First-principles data

Compound & Space group & Method & Remark & Result & measured \\
\hline
Sc2K2TeS6 & C2/m & r²SCAN+rVV10 & - & computed least direct gap slope with log volume -0.56 eV; hydrostatic bulk modulus 40.7 GPa & - \\
AgYBaTeSe2 & Cmcm & HSE06 with spin–orbit coupling & - & undoped conductivity over relaxation time (900 K) 0.00041 ×10¹⁸ per Ω m s & - \\
AgTi2HfN & P4/mmm & r2SCAN & - & states at Fermi level with spin-orbit coupling 0.42 per eV per atom & - \\
PdTa2Se2S4 & C2/m & HSE06 with spin–orbit coupling & - & undoped conductivity over relaxation time (best conducting, 300 K) 93 ×10¹⁸ per Ω m s; undoped conductivity over relaxation time (best conducting, 600 K) 110 ×10¹⁸ per Ω m s; undoped conductivity over relaxation time (best conducting, 900 K) 120 ×10¹⁸ per Ω m s; undoped conductivity over relaxation time (second, 300 K) 12 ×10¹⁸ per Ω m s; undoped conductivity over relaxation time (second, 600 K) 13 ×10¹⁸ per Ω m s; undoped conductivity over relaxation time (second, 900 K) 15 ×10¹⁸ per Ω m s & - \\
Sr3CuMnO6 & C2/c & r²SCAN+U & without LO-TO splitting & highest zone-center phonon frequency 621 cm-1 & - \\
CsCl-type PuSe & - & SevenNet-0 (machine-learned potential) & without LO-TO splitting & highest zone-center phonon frequency 89 cm-1 & - \\
CoMoZrHf & P4mm & MS-B86bl & - & net magnetic moment 0.11 μB/atom & - \\
GaMg2Y & P4/mmm & r2SCAN & - & permittivity at 633 nm (ε1) 3.6; permittivity at 633 nm (ε2) 20 & - \\
PtMn2Ba4O10 & Cmce & r²SCAN+U & - & distance to the next valence band of its spin 0.00 eV & - \\
SnFeCs2Br6 & Immm & r²SCAN+U+rVV10 & - & energy above hull 22 meV/atom; density 4.52 g/cm³; formation energy with spin-orbit coupling -1.345 eV/atom & - \\
Rb5SiAs3 & Pnma & HSE06 & - & computed least direct gap 1.28 eV; computed band gap with spin-orbit coupling 1.22 eV & - \\
C2H2Cs2N10 & P2_12_12_1 & r²SCAN+rVV10 & - & volume 14.2 Å³/atom & volume 14.47 Å³/atom (200 K, diffraction) \\